DFT results

monoclinic hafnium nickel sulfide Hf2NiS4 (space group Cm, #8) by DFT (PBEsol) => cell volume per atom 18.3 A^3/atom
monoclinic As8 Ba2 Ce3 Ra1 Sr1 Th1 (space group C2/m, #12) by r²SCAN+rVV10 => cell volume per atom 30.7 A^3/atom
hexagonal HfPtAl intermetallic (space group P-62m, #189) by MS2 => cell volume per atom 17.1 A^3/atom
rhombohedral magnesium zinc sulfide Mg4ZnS5 (space group R3m, #160), +1.5% uniaxial strain parallel to [11-20] by SevenNet-l3i5 (machine-learned potential) => cell volume per atom 22.7 A^3/atom
monoclinic F7 Li3 Si1 (space group Cm, #8) by DFT (PBEsol) => cell volume per atom 12.1 A^3/atom
orthorhombic CaRuSn2 intermetallic (space group Cmcm, #63) by r2SCAN meta-GGA => cell volume per atom 22.3 A^3/atom
L12 Pt3Mg by vdW-DF2 => cell volume per atom 17.1 A^3/atom; vs observed: Pt3Mg (P4/mmm): volume 14.00 Å³/atom (diffraction)
LiAgF4 (space group C2/c) by r2SCAN meta-GGA => cell volume per atom 12.0 A^3/atom
FrLi2AgS2 (space group C2/m) by r2SCAN meta-GGA => cell volume per atom 32.8 A^3/atom
cubic CaLi2Ga intermetallic (space group Fm-3m, #225) by optB86b-vdW => cell volume per atom 19.6 A^3/atom
monoclinic Pb2 S4 Se1 Sn4 Te1 (space group Cm, #8), superlattice with 2/2 periodicity by r2SCAN meta-GGA => cell volume per atom 29.8 A^3/atom
hexagonal diamond silicon by r2SCAN meta-GGA => cell volume per atom 20.1 A^3/atom; vs observed: Si (Fd-3m): volume 20.02 Å³/atom (300 K, diffraction)
Zr9O2N4 (space group P-3c1) by r2SCAN meta-GGA => cell volume per atom 14.4 A^3/atom
monoclinic lanthanum copper germanide LaCu3Ge (space group Cm, #8) by PET-OMat-S (machine-learned potential) => cell volume per atom 17.8 A^3/atom
hexagonal LaZn2 intermetallic (space group P63/mmc, #194) by r2SCAN meta-GGA => cell volume per atom 20.8 A^3/atom; vs observed: LaZn2 (Imma): volume 23.00 Å³/atom (diffraction)
orthorhombic V2Ni intermetallic (space group Fmmm, #69), +1% isotropic strain within the (010) plane by r²SCAN-L => cell volume per atom 12.4 A^3/atom
Tl2InNpO6 (space group Fm-3m) by r2SCAN meta-GGA => cell volume per atom 15.0 A^3/atom
tetragonal MgCr2Ir3 intermetallic (space group P4/mmm, #123) by r2SCAN meta-GGA => cell volume per atom 14.1 A^3/atom
Cs2AgBiCl6 double perovskite (space group Fm-3m) by optB86b-vdW => cell volume per atom 31.0 A^3/atom; vs observed: volume 31.43 Å³/atom (293 K, diffraction)
trigonal Bi1 Sb1 Te1 (space group P3m1, #156) by r²SCAN+rVV10 => cell volume per atom 33.3 A^3/atom
orthorhombic Hf2NbAl intermetallic (space group Cmcm, #63) by PET-OMat-S (machine-learned potential) => cell volume per atom 19.5 A^3/atom
Sr2Y4Cu2Fe2O13 (space group C2/c) by r²SCAN+U => cell volume per atom 12.8 A^3/atom
triclinic Ca1 Ge1 Te2 (space group P1, #1) by r2SCAN meta-GGA => cell volume per atom 31.2 A^3/atom
tetragonal zinc(II) oxide (space group I4cm, #108), -1.5% isotropic strain within the (110) plane by r2SCAN meta-GGA => cell volume per atom 13.1 A^3/atom; vs observed: unstrained ZnO (P63mc): volume 11.90 Å³/atom (293 K, diffraction)